DFT results

Q: What does SOGGA give for HgIn4Sb4S in R3m?
A: The V/N is 32.6 A^3/atom.

Task: estimate the r2SCAN+U result for Fr2FeF6 in I4/mmm.
Answer: V/N 21.4 A^3/atom

Q: What does r2SCAN give for AlFe₂Ru₃ in Cmmm, orthorhombic?
A: The V/N is 13.1 A^3/atom.

Q: What does HSE06 give for Cu₄Fe₂O₅ in C2, monoclinic?
A: The V/N is 14.4 A^3/atom.

Q: What does PBEsol give for Mg3CdGe8 in R-3m?
A: The V/N is 21.1 A^3/atom.

Task: estimate the r2SCAN result for AlGaPd₄Sc₂ in P4/mmm, tetragonal.
Answer: V/N 15.9 A^3/atom

Task: estimate the PBEsol result for Au₃Te₄V in P4̄3m, cubic.
Answer: V/N 29.7 A^3/atom

Q: What does LDA give for CdCsF₆Sc in P312, trigonal?
A: The V/N is 18.8 A^3/atom.

Task: estimate the r2SCAN+rVV10 result for Br₃CaSbYb₂ in P4/mmm, tetragonal.
Answer: V/N 31.1 A^3/atom

Q: What does r2SCAN give for Pb2ZnSnTe4 in P4/mmm (at 1.5 GPa)?
A: The V/N is 30.8 A^3/atom.

Task: estimate the r2SCAN+rVV10 result for ordered In₀.₅Al₀.₅P in Pna2₁, orthorhombic.
Answer: V/N 22.8 A^3/atom

Task: estimate the r2SCAN result for SrMoWS6 in C2/m.
Answer: V/N 23.8 A^3/atom

Q: What does HSE06 give for CuMgN in P6₃/mmc, hexagonal?
A: The V/N is 14.0 A^3/atom.

Task: estimate the r2SCAN result for B₃K₂O₈Sb in P2₁/c, monoclinic.
Answer: V/N 12.5 A^3/atom
In experiments on it, the volume is 12.45 Å³/atom (293 K, diffraction).

Q: What does LDA give for NbMnAl in P63/mmc?
A: The V/N is 14.2 A^3/atom.

Task: estimate the r2SCAN+rVV10 result for BrCa₂Ga in P2₁/m, monoclinic.
Answer: V/N 26.9 A^3/atom